DFT results

| compound | space group | case | theory | remark | result | observed |
|---|---|---|---|---|---|---|
| CaMnTi(PO4)3 | Cc | at T = 300 K | r2SCAN+U | - | cubic anharmonic force as a percentage of the harmonic force at classical thermal displacements 13 | - |
| C7H10N2O6 | C2/c | - | hybrid DFT (HSE06) | - | calculated energy band gap 6.3 eV | - |
| aluminum monoxycarbide (Al2CO) | R-3m | - | DFT (r2SCAN) | - | high-frequency dielectric constant ε_∞ 5.38; lowest Γ-point optical vibrational wavenumber 154 1/cm; highest Γ-point phonon frequency including LO–TO splitting 931 1/cm; mean polar phonon frequency 388 1/cm | - |
| Cs3Sn2I4Cl3 | Imm2 | - | r2SCAN+rVV10 | - | mean Bader charge on cesium atoms 0.85 e; mean Bader charge on tin atoms 1.15 e; mean Bader charge on iodine atoms -0.65 e; mean Bader charge on chlorine atoms -0.75 e | - |
| film of Sr4As2O(001) [I4/mmm] on Pb3O4(100) [Pbam] | - | - | r2SCAN+rVV10 with HSE06 band edges | - | valence-band offset (film minus the substrate) 1.86 eV; conduction-band offset (film minus the substrate) 1.86 eV | - |
| Zn2(SeO3)F2 | Pnma | at T = 300 K | DFT (r2SCAN) | - | single-grain lattice thermal conductivity κ_l (a axis, 100 nm grain) 2.2 W/(m K); κ_L ∥ b (within one 100 nm grain) 3.1 W/(m K); single-grain lattice thermal conductivity κ_l (c axis, 100 nm grain) 2.1 W/(m K) | - |
| ZrCo4Cd | F-43m | - | DFT (r2SCAN) | - | atomic volume 14 Å³ per atom | - |
| Ta3AlC2 | P6_3/mmc | - | DFT (PBEsol) | without LO-TO splitting | highest Γ-point phonon frequency 708 1/cm | - |
| C12H4P2Se2 | P-1 | - | DFT-LDA | doubtful: it includes the strain energy of another functional's geometry | formation energy from the elements 0.6 eV per atom | - |
| MgCdZn5Se7 | R3m | - | DFT (PBEsol) | - | formation energy from the elements -0.7 eV per atom | - |
| monoclinic potassium hexachlorostannate | - | - | r2SCAN+rVV10 | without LO-TO splitting | highest Γ-point phonon frequency 316 1/cm | K2SnCl6 (Fm-3m): highest zone-centre phonon = 322 cm⁻¹ (powder, Raman spectroscopy) |
| MgTiIrAl | F-43m | Ti vacancy, in the growth that favours it most | r2SCAN with HSE06 band edges | further charges may be stable | energy of defect formation with the Fermi level at the gap centre -0.81 eV | - |
| Li7AgGa8Te16 | P-4 | - | DFT (r2SCAN) | - | formation energy from the elements -0.7 eV per atom | - |
| La2CoGaO6 | R-3 | - | hybrid DFT (HSE06) | - | calculated energy band gap 3.7 eV | - |
| spinel Y2CdSe4 | Fd-3m | - | r2SCAN+rVV10 | - | calculated minimum direct band gap 1.05 eV | - |
| Cu2ZnSiS3Se | Cm | - | WC | doubtful: it includes the strain energy of another functional's geometry | formation energy from the elements -0.5 eV per atom | - |